Simulation summary

compound, space group, theory, E_f [eV/atom], measured
rhombohedral AgVO3, R32, DFT (PBE), -1.7, -
rhombohedral Rb3CuSe2, R-3c, r2SCAN+rVV10, -1.0, -
rhombohedral LaCoO3, -, r2SCAN+U, -2.5, "formation enthalpy -1232 kJ/mol (powder, 298.15 K, acid solution calorimetry)"
rhombohedral KScO2, R-3m, r2SCAN meta-GGA, -3.0, -